| Crystal | Symmetry | Case | Method | Remark | Result | expt. |
|---|---|---|---|---|---|---|
| UCoAs2 | P4/nmm | - | r2SCAN | - | volume 18.1 Å³ per atom | volume 17.95 Å³/atom (diffraction) |
| BeS3Zn2 | No. 156 | - | HSE06@PBE | - | calculated smallest direct gap 4.011 eV | - |
| CdCl6Cs2Pb | No. 123 | - | r2SCAN | - | volume 32.9 Å³ per atom | - |
| YMnAsN | Pmmn | - | LDA | - | gain of a non-collinear order over the lowest collinear one 11.1 meV per magnetic atom; gain of a non-collinear order with the crystal held 12.4 meV per magnetic atom; gain of a non-coplanar order over the lowest flat or collinear one 0.0 meV per magnetic atom; gain of the lowest order found, collinear or not, over the try's own 11.1 meV per magnetic atom; angle between the nearest spins that lie on no one line 141 °; net moment per magnetic atom with spins free to turn 0.00 μB | - |
| Fe2O6PbTi | No. 146 | - | AM05 | - | largest spin moment on one atom 3.458 μB | - |
| Li2ZnO2 | Fdd2 | - | r²SCANh | - | calculated band gap 3.99 eV | - |
| LiRhSSe | No. 156 | carriers: holes | a thermal average over PBEsol's bands (fitted to HSE06's, with spin-orbit coupling) | - | holes' conductivity mass on HSE06's bands 0.706 mₑ | - |
| Fe2TeO6 | P42/mnm | - | r2SCAN | - | calculated least direct gap 1.61 eV | - |
| CeNa2P2 | No. 164 | - | r2SCAN | - | density 3.46 g/cm³; energy above competing phases 43 meV/atom; cohesive energy 3.54 eV/atom | - |
| Os2SiW | No. 62 | - | PBE | - | magnetic moment 0.00 μB per atom | - |
| Cs2S3Ti | No. 63 | - | HSE06 | - | calculated band gap 2.23 eV | - |
| C2NbZr | No. 59 | 2:2 superlattice | MACE-MPA-0 (machine-learned potential) | - | shear modulus (Hill average) 178.8 GPa; Young's modulus (Hill average) 446.8 GPa; Poisson's ratio (Hill average) 0.249; longitudinal speed of sound in a polycrystal 8.707 km/s; transverse speed of sound in a polycrystal 5.033 km/s; elastic Debye temperature 721.8 K | Zr0.5Nb0.5C (alloy, Fm-3m): Young's modulus 451 GPa (before irradiation) |
| PtRhSn | No. 62 | - | r2SCAN | - | magnetic moment 0.00 μB per atom | - |
| Ba2SrTi3O9 | Pmm2 | -1% uniaxial strain along [100] | r2SCAN | - | energy relative to the unstrained cell 1.028 meV/atom; uniaxial stress, positive in tension -2.528 GPa | - |
| α-Sr | - | - | PBEsol | - | volume 51.8 Å³ per atom | volume 56.32 Å³/atom (diffraction) |
| B4CaPt4 | No. 86 | - | r2SCAN | - | calculated band gap 0.00 eV | - |
| Cl3RbTi | No. 194 | - | r²SCAN+rVV10 | - | formation energy -2.09 eV per atom | Cl3RbTi (phase not stated): formation enthalpy -246.6 kcal/mol |
| KVCl6 | C2/c | - | r²SCAN+rVV10 | - | lowest optical vibration 35 cm⁻¹; highest vibration at Γ, with the longitudinal shift 389 cm⁻¹; frequency of K in step with its own copies 83 cm⁻¹ | - |
| Sn | No. 225 | - | r²SCAN+rVV10 | - | volume 26.8 Å³ per atom | Sn (I41/amd): volume 27.06 Å³/atom (298 K, diffraction) |
| AsNaRb2 | No. 194 | - | r2SCAN | - | formation energy -0.47 eV per atom | - |
| AsKZn | No. 194 | ε_[0001] = +1%, uniaxial | PBEsol | without LO-TO splitting | highest zone-center phonon 243 cm⁻¹ | - |
| P4Sr3 | No. 43 | - | r²SCAN+rVV10 | - | volume 25.7 Å³ per atom | volume 25.90 Å³/atom (diffraction) |
| InGaN2 | P3m1 | -1% biaxial strain in the (0001) plane | PET-MAD-S 1.6+D3(BJ) (machine-learned potential) | - | volume 13.1 Å³ per atom | - |
| CNNbW | No. 156 | - | AM05 | - | density of states within about 0.2 eV of the Fermi level 0.247 states/eV per atom; mean Fermi velocity 3.934 10⁵ m/s | - |